We ran LDA on Sn substituting for Al (next to 7 Ag and 5 Al) in Ag5Al7 (P2/m) (1 in 14) (remark: doubtful: it includes the strain energy of another functional's geometry) and found that its substitution energy is 0.63 eV.

When S on Sn's site in ZrSnS3 (Pnma) is calculated with r²SCAN+rVV10 with HSE06 band edges (remark: further charges may be stable), the transition level above valence band (+2/0) is 0.34 eV and the transition level below conduction band (+2/0) is 1.18 eV.

When lonsdaleite-type elemental tin ((0001) biaxial strain, ε = -1.5%) is calculated with MACE-MPA-0 (machine-learned potential) (remark: without LO-TO splitting), the top optical phonon is 167 cm⁻¹. In experiments on unstrained Sn (β-Sn, I41/amd), the highest zone-centre phonon is 132.5 cm⁻¹ (Γ5 mode, neutron scattering).

When perovskite CoTlF3 is calculated with r²SCAN+U, the sizes of spin moments (with spin-orbit coupling, Co) is 2.65 μB.

We ran r2SCAN on SnZrGe (Immm, no. 71) and found that its net moment is 0.00 μB per atom.

We ran r²SCAN+rVV10 on a film of TiSe2(0001) on AgGaSe2(101) (remark: this method failed a lab check: work of separation) and found that its work of separation is 0.279 J/m².

We ran r2SCAN on ReHf2N2 (I4/mmm, no. 139) and found that its energy of formation is -1.40 eV per atom.

We ran r2SCAN on BiAuPd4 (C2/m, no. 12) and found that its states at Fermi level with spin-orbit coupling is 0.45 per eV per atom.

We ran r²SCAN+U on MnP2O7 (P63/m) and found that its shear modulus is 59.3 GPa, its Young's modulus is 143 GPa, its Poisson ratio is 0.21, its density is 3.10 g/cm³, its hydrostatic bulk modulus is 71.5 GPa and its universal anisotropy index is 0.77.

We ran r2SCAN on an InMg8Sb7F40(010) slab (P1, no. 1) and found that its surface energy is 0.31 J/m².

When Al5MoTi6 (Cmmm, no. 65) is calculated with r2SCAN, the site moments (Mo) is -0.04 μB.

When a Ru2Ba3LiO9(001) slab (Cmcm, no. 63) (terminated by Li over BaO3, from the bulk band edges) is calculated with r2SCAN, the surface ionization energy is 3.96 eV.

We ran r²SCAN+U on Ba4CuRe2O12 (C2/m) and found that its other spins edge below the valence band top is 0.01 eV and its other spins edge above the conduction band bottom is 0.20 eV.

We ran HSE06 on RbPtS2O8 (P-1, no. 2) and found that its calculated band gap is 1.71 eV.

When Hg4SeTe3 (I-42m, no. 121) is calculated with r²SCAN+D3(BJ)-ATM, the volume is 33.5 Å³ per atom.

We ran r2SCAN on LaCo6Ge4 (P-6m2) and found that its largest spin moment within a sphere is 1.30 μB.

We ran r²SCAN+rVV10 on C8H4Cl2N2S2 (P-1, no. 2) and found that its energy of formation is 0.10 eV per atom.

When CuHfSiAs (P4/nmm, no. 129) is calculated with r2SCAN, the thermal expansion at 300 K (a) is 10.3 ppm/K, the thermal expansion at 300 K (b) is 10.3 ppm/K and the thermal expansion at 300 K (c) is 12.0 ppm/K.

When InRhVTi (F-43m, no. 216) is calculated with r2SCAN, the calculated band gap is 0.08 eV.

When the IrTe2/ZnSe(001) metal-semiconductor junction is calculated with r²SCAN with HSE06 band edges (remark: this method failed its lab check), the electron barrier is 1.55 eV.

We ran r2SCAN on Al4ZnAg (C2/m, no. 12) and found that its plasma frequency is 8.96 eV, its rms Fermi velocity is 12.2 ×10⁵ m/s, its resistivity times mean free path is 7.90 ×10⁻¹⁶ Ω m², its lowest plasma frequency is 8.59 eV, its highest plasma frequency is 9.55 eV and its resistivity times mean free path along best axis is 7.16 ×10⁻¹⁶ Ω m².

We ran r²SCAN+rVV10 on C20H36NiS8 (P-1) and found that its elastic constant (C24) is 0.0 GPa, its elastic constant (C25) is 0.0 GPa, its elastic constant (C26) is 4.5 GPa, its elastic constant (C34) is 1.1 GPa, its elastic constant (C35) is 4.6 GPa and its elastic constant (C36) is -0.8 GPa.

We ran r²SCAN+D4 on wurtzite GaP (P63mc) (at 2 GPa) and found that its calculated smallest direct gap is 1.838 eV. Experimentally, GaP (P63mc) has a band gap of 2.19 eV (nanostructure, film, 10 K, photoluminescence excitation).

When Mn3IrSi (P213) is calculated with r2SCAN, the shear modulus is 79.8 GPa, the Young's modulus is 203 GPa, the Poisson ratio is 0.27, the density is 9.20 g/cm³, the hydrostatic bulk modulus is 147 GPa and the universal anisotropy index is 0.03.

We ran r²SCAN+rVV10 on Ba2TeBr2F (Ibam, no. 72) and found that its mean Bader basin volume (Ba) is 26.3 Å³, its mean Bader basin volume (Te) is 47.3 Å³, its mean Bader basin volume (Br) is 40.4 Å³ and its mean Bader basin volume (F) is 14.8 Å³.

When C11b AlCr2 (I4/mmm, no. 139) ((110) plane strained biaxially by +1.6%, remaining dimensions unchanged) is calculated with HISS, the lowest optical phonon at the zone centre (negative if imaginary) is 254.5 cm⁻¹.

When a film of InAs(110) on InGaSb2(112) [zincblende (110)], lattice match 2 is calculated with r²SCAN+rVV10 (remark: not checked against measurements), the valence offset (film less substrate) is -0.66 eV and the conduction offset (film less substrate) is -0.48 eV.

When ZnCu2Zr (Fm-3m, no. 225) is calculated with r2SCAN, the work of adhesion to Ru(0001) by r2SCAN is 3.81 J/m².

When AgAsSe (P-3m1, no. 164) is calculated with PBEsol, the lowest optical phonon at the zone centre (negative if imaginary) is 33.43 cm⁻¹.

When F_N (4-fold site) in Hf2SrN3 (C2/m, no. 12) (1-in-15 replacement) is calculated with r2SCAN (remark: doubtful), the substitution energy is -0.47 eV.

We ran Boltzmann equation in the hybrid HSE06 on In2GeTe (I-42d) (temperature: 300) (remark: k-mesh untested) and found that its mean lattice thermal conductivity at 300 K by the Boltzmann equation in HSE06 is 5.50 W/(m K), its lattice thermal conductivity in its worst direction at 300 K by the Boltzmann equation in HSE06 is 5.09 W/(m K) and its ratio of the best direction's lattice thermal conductivity to the worst's at 300 K by the Boltzmann equation in HSE06 is 1.12.

When Y4Sb3Te5 (Pmm2, no. 25) is calculated with the Boltzmann equation for a metal (on r²SCAN's electron-phonon coupling, with PBEsol's spin-orbit correction), the mean free path of electrons at 300 K in r2SCAN, with any correction for spin-orbit coupling is 13.7 nm, the phonon-limited resistivity at 300 K in r2SCAN, with any correction for spin-orbit coupling is 23.37 μΩ cm, the resistivity at 300 K of a square wire 8 nm wide in r2SCAN, with any correction for spin-orbit coupling is 45.0 μΩ cm, the Drude lifetime of the electrons at 300 K in r2SCAN, with any correction for spin-orbit coupling is 10.6 fs, the ratio of the highest to the lowest resistivity by direction is 52.23 and the phonon-limited resistivity at 300 K along the best direction is 15.46 μΩ cm.